First-principles data

formula  space group  system  functional  remark  result  experiment
In3Al4As4Sb3  Cm, monoclinic  Mg atom occupying an Al lattice site (site 4 of 4), 1 in every 12 substituted  r2SCAN+SOC  doubtful: it includes the strain energy of another functional's geometry  energy of substitution 0.21 eV  -
Ba6RhCuAu2  R3, rhombohedral  -  r²SCAN  -  plasma frequency ωp 1.61 eV; root-mean-square Fermi velocity 2.89 ×10⁵ m/s; resistivity–mean free path product (ρλ) 58.9 ×10⁻¹⁶ Ω m²; plasma frequency along the direction where it is lowest 1.51 eV; maximum plasma energy ħω_p 1.80 eV; electrical resistivity times electron mean free path (ρ·λ) for transport along the best axis 50.1 ×10⁻¹⁶ Ω m²  -
Hf3Ga2Al2  Immm, orthorhombic  -  r²SCAN  -  bare conduction-electron plasma energy Ep 4.43 eV; smallest principal Drude plasma energy ħω_p 2.63 eV; position of the lowest plasmon resonance 16.50 eV; total solar absorptance of an opaque surface 45 %; T_vis of a 10 nm film 24 %; spectral width of the indefinite-permittivity range 0.00 eV  -
CoFe2TcO6  R3, rhombohedral  -  r2SCAN+U  -  bulk modulus 211 GPa  -
SrEuCu2As2  P-3m1, trigonal  -  PET-OMat-S (machine-learned potential)  -  lowest zone-center optical phonon frequency (negative if imaginary) 80.32 cm⁻¹  -
Cu3SbSe4  P-43m, cubic  cell parameters taken from Cu3AsSe4  r²SCAN  -  theoretical band gap 0.00 eV  unstrained Cu3SbSe4 (I-42m): band gap 0.31 eV
1:2 ordered perovskite Ba3MgTa2O9  -  temperature: 300 K  r²SCAN  -  50% thermal conductivity accumulation frequency at 100 nm grain size 92 cm⁻¹; 90% thermal conductivity accumulation frequency at 100 nm grain size 337 cm⁻¹  -
film of LaZn5 on GaN(0001)  -  -  r²SCAN  -  interfacial energy γ 1.03 J m-2  -
As2SO6  P21212, orthorhombic  As vacancy defect  r2SCAN+rVV10 with HSE06 band edges  further charges may be stable  no-phonon line energy for electron trapping by the defect in charge state -2 2.75 eV; relaxation energy for electron capture in charge state -2 1.51 eV; ⟨ħω⟩ (e⁻ capture, initial q = -2) 53 meV; classical NMP barrier (e⁻ capture, initial charge state -2) 0.25 eV; Eem (radiative e⁻ capture, initial charge -2) 1.24 eV; 300 K emission peak width (FWHM) for capture of a CBM electron by the -2 charge state 0.76 eV  -
DyAuAl  Pnma, orthorhombic  -  r²SCAN  -  N(EF) with SOC 0.51 per eV per atom  -
Y2ScCSb  P4/mmm  -  r²SCAN  -  average Bader charge of Y 1.55 e; average Bader charge of Sc 1.46 e; average Bader charge of C -2.40 e; average Bader charge of Sb -2.16 e  -
glassy SiN0.953 (ρ = 3.1 g/cm³)  -  -  r2SCAN+rVV10  a learned potential made the glass; this method failed its lab check; its conductivities tend to be low  Allen-Feldman thermal conductivity at 600 K 1.56 W/mK  -